Q: What does rigid-ion Morse (force field) give for BaSr2CaO4 (Cmmm) (-2.4% biaxial strain in the (001) plane)?
A: The volume is 16.4 Å³/atom.

Q: What does r²SCAN+D3(BJ)-ATM give for ordered Zr₀.₅Ti₀.₅C (No. 123)?
A: The volume is 11.6 Å³/atom.

Task: estimate the r²SCAN result for In₂Pt₄La₃Ge₂ (No. 164).
Answer: volume 23.2 Å³/atom

Q: What does SevenNet-0 (machine-learned potential) give for NiCrBaAs₂ (No. 119) (remark: doubtful: it relaxed to a cell whose proportions differ from the given one's by over 8%)?
A: The volume is 21.1 Å³/atom.

Q: What does PBEsol give for stannite Cu2CdSnS4 (I-42m)?
A: The volume is 20.8 Å³/atom.

Experimentally, Nb5Sr2O9 (P4/mmm) has a volume of 12.90 Å³/atom (293 K, diffraction).
Q: What does r²SCAN give for Nb₅Sr₂O₉ (No. 123)?
A: The volume is 13.0 Å³/atom.

Task: estimate the r²SCAN result for Cs2Pd9Ge2Si2 (P-62m).
Answer: volume 21.4 Å³/atom

Q: What does r²SCAN give for a configurationally random alloy of Ti₀.₂₅Nb₀.₇₅NiP (No. 62)?
A: The volume is 12.7 Å³/atom.

Task: estimate the MACE-MPA-0 (machine-learned potential) result for MnK₂Cl₄Br₂ (No. 139) (uniaxial strain ε = +1.2% along [001]).
Answer: volume 29.3 Å³/atom

Experiment gives Ru3YB2 (P6/mmm) a volume of 13.13 Å³/atom (diffraction).
Task: estimate the HSE06 result for Ru₃YB₂ (No. 191).
Answer: volume 12.9 Å³/atom

Task: estimate the r²SCAN+rVV10 result for wurtzite gallium antimonide (No. 186).
Answer: volume 28.4 Å³/atom

Q: What does r²SCAN+rVV10 give for TlS₃Br (No. 2)?
A: The volume is 28.5 Å³/atom.

Q: What does r²SCAN give for Ga₃PdCo₂ (No. 123)?
A: The volume is 12.6 Å³/atom.

Q: What does rVV10 give for TiSnS2Se2 (Pm) (at 4 GPa)?
A: The volume is 21.6 Å³/atom.

Q: What does HSE06 give for CoFeTa₄ (No. 97)?
A: The volume is 15.3 Å³/atom.

Q: What does MACE-MPA-0 (machine-learned potential) give for Zr₂MoN (No. 71)?
A: The volume is 16.8 Å³/atom.

Q: What does PET-OMAD-S (machine-learned potential) give for LiY₂Si₂ (No. 127)?
A: The volume is 20.8 Å³/atom.

Task: estimate the r²SCAN result for ordered In₀.₅Ga₀.₅As₀.₂₅Sb₀.₇₅ (No. 25) (under biaxial strain of +2% in the (100) plane).
Answer: volume 31.2 Å³/atom

Q: What does PBEsol give for CN (No. 58) (under biaxial strain of -1.5% in the (010) plane)?
A: The volume is 6.0 Å³/atom.

Q: What does PBEsol give for Cu₂AgSbTe₄ (No. 121) (under biaxial strain of -1.5% in the (110) plane)?
A: The volume is 28.2 Å³/atom.

Task: estimate the r²SCAN result for RhNiMg₂Ge₂ (No. 72).
Answer: volume 16.3 Å³/atom

Q: What does r²SCAN+rVV10 give for platinum carbide (No. 166)?
A: The volume is 10.7 Å³/atom.

Task: estimate the r²SCAN result for Ga₂Co₃Zr (No. 164).
Answer: volume 13.2 Å³/atom

Q: What does r²SCAN+rVV10 give for NpPd₂K₂Se₄ (No. 12)?
A: The volume is 25.2 Å³/atom.

Task: estimate the r²SCAN+rVV10 result for LiNa₂PSe₄ (No. 82).
Answer: volume 24.2 Å³/atom

Experiment gives GeS (Pnma) at ambient pressure a volume of 20.48 Å³/atom (diffraction).
Task: estimate the rev-vdW-DF2 result for germanium monosulfide (No. 74) (at 1.5 gigapascals).
Answer: volume 24.9 Å³/atom

Q: What does r²SCAN give for AmLiFrO₃ (No. 63)?
A: The volume is 17.7 Å³/atom.

Q: What does r²SCAN give for Ti5TaN6 (P63/mmc)?
A: The volume is 9.7 Å³/atom.

Q: What does PBEsol give for Ag₃Y₃Cd₄Mg₂ (No. 44)?
A: The volume is 20.9 Å³/atom.

Q: What does MACE-MPA-0+D3(BJ) (machine-learned potential) give for Cu2ScGaSe4 (I-42m)?
A: The volume is 22.7 Å³/atom.

Q: What does PBEsol give for ordered Hg₀.₇₅Cd₀.₂₅Se₀.₅Te₀.₅ (No. 8)?
A: The volume is 31.7 Å³/atom.

Measurements on C8H20Cu2I2N4S4 (P-1) at ambient pressure find a volume of 12.75 Å³/atom (296 K, diffraction).
Q: What does r²SCAN+D3(BJ) give for C8H20Cu2I2N4S4 (P-1) (at 1 GPa)?
A: The volume is 11.3 Å³/atom.